compound, symmetry, system, functional, result, experiment
tetragonal MgSeO4, I-4, -, SCAN, calculated minimum vertical band gap 4.963 eV, -
monoclinic PbGe3SSe3, Cm, under uniaxial strain of -2.25% in the [010] direction, HISS, "calculated minimum vertical band gap 1.115 eV; E(ε) − E(0) 1.951 meV/atom; uniaxial stress (+ tensile, − compressive) -1.071 GPa", -
Al2Se5, C2/m, -, N12-SX, calculated minimum vertical band gap 2.432 eV, -
monoclinic Mo2WSTe3Se2, Cm, (001)-plane biaxial strain: -1.5%, RS-DDH, calculated minimum vertical band gap 1.778 eV, -
orthorhombic AlSnF5, Immm, -, vdW-DF2, calculated minimum vertical band gap 4.377 eV, -
K2CdSiTe4, Fmm2, +2.25% biaxial strain in the (010) plane, optPBE-vdW, calculated minimum vertical band gap 0.874 eV, -
tetragonal Ba2Ca2AsBiS, I4mm, same cell size and shape as Ba2Ca2SbBiS, DFT-HSE06, calculated minimum vertical band gap 1.106 eV; directionally averaged hole effective mass (harmonic mean) 0.298 m_e, -
triclinic C9H11NS3, P1, -, HSEsol, calculated minimum vertical band gap 3.898 eV; directionally averaged hole effective mass (harmonic mean) 3.302 m_e, -
B4P2BiSb, P-4m2, -, DFT-HSE06, calculated minimum vertical band gap 0.973 eV; directionally averaged hole effective mass (harmonic mean) 0.225 m_e; shear modulus (VRH average) 113.3 GPa; modulus of elasticity (Hill average) 263.3 GPa; second-order elastic constant C11 301.7 GPa; second-order elastic constant C12 19.02 GPa, -
rhombohedral ordered In0.4Al0.6As0.8Sb0.2, R3m, -, DFT (LDA), calculated minimum vertical band gap 0.331 eV, -
rhombohedral ScY3O6, R-3, under uniaxial strain of -1% in the [11-20] direction, HISS, calculated minimum vertical band gap 7.018 eV, -
monoclinic ordered InSe0.75S0.25, Pm, -, HSE06+D3, calculated minimum vertical band gap 1.364 eV, -
wurtzite BP, P63mc, -, DFT-r2SCAN, calculated minimum vertical band gap 2.902 eV, "BP (F-43m): smallest direct gap = 4.25 eV (film, photo- and electroreflectance)"
c-Hf3N4, -, under uniaxial strain of -1.5% in the [110] direction, LC-ωPBE, calculated minimum vertical band gap 6.730 eV, "unstrained Hf3N4 (I-43d): band gap = 1.8 eV (at an unstated temperature, by x-ray absorption and emission)"
tetragonal BiAgF4, I41/amd, (001)-plane biaxial strain: +0.8%, r2SCAN+SOC, calculated minimum vertical band gap 2.888 eV, -
monoclinic Sn2HfS5Se, Cm, under uniaxial strain of -1.5% in the [001] direction, evGW0@PBEsol, calculated minimum vertical band gap 1.737 eV, -
rhombohedral Cd7Se3Te4, R3m, -, rMS-RPBEl, calculated minimum vertical band gap 0.441 eV, -
triclinic BiTlAg2I4Br2, P1, -, optB88-vdW, calculated minimum vertical band gap 2.043 eV, -
monoclinic Na2H2Te, C2/c, -, sX-LDA, calculated minimum vertical band gap 3.179 eV, -
trigonal WGaInO6, P-31c, under uniaxial strain of -1.5% in the [0001] direction, vdW-DF-cx, calculated minimum vertical band gap 2.727 eV, -
tetragonal ZnAcPO, P4/nmm, -, HISS, calculated minimum vertical band gap 1.569 eV; directionally averaged hole effective mass (harmonic mean) 0.412 m_e, -
orthorhombic PdRb2OSe, Imm2, strained +3.6% in shear between [010] and [001], DFT-HSE06, calculated minimum vertical band gap 2.798 eV; E(ε) − E(0) 0.564 meV/atom; shear stress τ 0.204 GPa, -
Cd3ZnS3Te, Pm, +1% biaxial strain in the (010) plane, PBEsol+SOC, calculated minimum vertical band gap 0.439 eV, -
monoclinic CdMg2GeS4, Cm, (001)-plane biaxial strain: +2%, DFT-r2SCAN, calculated minimum vertical band gap 1.141 eV, -